DFT results

r2SCAN+U predicts that NiCr$_{2}$O$_{6}$ (No. 2) has a convex hull distance ΔE$_{hull}$ of 108 meV atom⁻¹ and a crystallographic density D$_{x}$ of 4.10 g/cm³. DFT (r2SCAN) gives the (201) surface of BaCu$_{3}$Al$_{2}$ (No. 65) a work function of 3.0 eV. TASK gives ordered Mg$_{0.75}$Hg$_{0.25}$Te (No. 215) a theoretical TASK lowest direct band gap minus fundamental band gap of 0.03 eV. DFT (r2SCAN) predicts that AcH$_{2}$F$_{6}$ (No. 12) has a minimum H–F interatomic distance of 1.03 Å, a NN F–F separation of 1.93 Å and a minimum Ac–F interatomic distance of 2.54 Å. r2SCAN+SOC predicts that BaCa$_{2}$F$_{7}$ (No. 12) has a MAE/V of 0.022 MJ/m³, an E$_{MAE}$ of 0.020 meV per magnetic atom and a magnetic polarization J (spin only) of 0.08 T. DFT (r2SCAN) gives Zr$_{2}$Co$_{2}$Ga (No. 71) a per-atom electron population of the occupied Ga(4p) states of 2.6 and an occupied Ga 4p band center relative to the Fermi level of -2.96 eV. DFT (r2SCAN) predicts that Zr$_{6}$AgTe$_{2}$ (No. 189) has a density of states at the Fermi level with spin-orbit coupling of 0.53 per eV per atom. DFT (r2SCAN) predicts that Hf$_{5}$MnZn$_{4}$ (No. 123) has a density of states at the Fermi level with spin-orbit coupling of 0.32 per eV per atom and a spin-orbit-corrected cohesive energy E$_{coh}$ of 4.14 eV/atom. hybrid DFT (HSE06) gives a B substitutional on Si paired with a vacancy on the Si sublattice in 3C-carborundum (remark: B_Si–v_Si(0) can rearrange into a lower defect; B_Si–v_Si can rearrange into a lower defect; v_Si(+1) can rearrange into a lower defect; v_Si can rearrange into a lower defect) an E$_{b}$ for p-type limit, E$_{F}$ = E$_{v}$ (positive means attraction) of 0.85 eV. r2SCANh predicts that GaAlO$_{3}$ (No. 155) has a theoretical direct band gap of 6.03 eV, a crystallographic density D$_{x}$ of 5.35 g/cm³ and an energy relative to competing phases of 21 meV atom⁻¹. Measurements on GaAlO3 (alloy, R-3c) find a band gap of 6.45 eV (film, XPS energy-loss onset). r2SCAN+rVV10 predicts that C22H22Cl2CuN2O8S2 (P-1) has a per-atom electron population of the occupied Cl(3p) states of 1.4 and a centroid of the occupied Cl 3p PDOS (E$_{VBM}$ = 0) of -8.21 eV. DD-RSH-CAM predicts that a Ge substitutional on B in Ca$_{2}$SiB$_{2}$O$_{7}$ (No. 113) has a (+1/-1) charge transition level above the VBM of 6.04 eV, a (+1/-1) charge transition level below the CBM of 3.74 eV, a (-1/-3) charge transition level above the VBM of 7.62 eV and a (-1/-3) charge transition level below the CBM of 2.16 eV. r2SCAN+U predicts that Li$_{2}$Mn$_{2}$Si$_{4}$O$_{11}$ (No. 2) has a ΔE$_{f}$ of -2.8 eV/atom. DFT (r2SCAN) predicts that Cu4Au2Ga (Cmmm) has a Cu 3d partial density of states at the Fermi level per eV per Cu atom of 0.13, an Au 5d partial density of states at the Fermi level per eV per Au atom of 0.12, a Ga 4s partial density of states at the Fermi level per eV per Ga atom of 0.073 and a Ga 4p partial density of states at the Fermi level per eV per Ga atom of 0.68. DFT (r2SCAN) predicts that silver lanthanum double tungstate (No. 2) has an electric field gradient V$_{zz}$ at Ag of 13.5 ×10²¹ V/m², a (V$_{xx}$ − V$_{yy}$)/V$_{zz}$ at the Ag site of 0.82, an electric field gradient V$_{zz}$ at La of 18.4 ×10²¹ V/m², a (V$_{xx}$ − V$_{yy}$)/V$_{zz}$ at the La site of 0.51, a magnitude of C$_{Q}$(La) of 91.7 MHz and a highest La NQR frequency of 19.1 MHz. DFT (r2SCAN) gives In2RhNiLa6 (P-1) a shear modulus μ of 10.3 GPa, an elastic modulus (E) of 28.7 GPa, a ν of 0.39, a crystallographic density D$_{x}$ of 6.30 g/cm³ and a K of 44.1 GPa.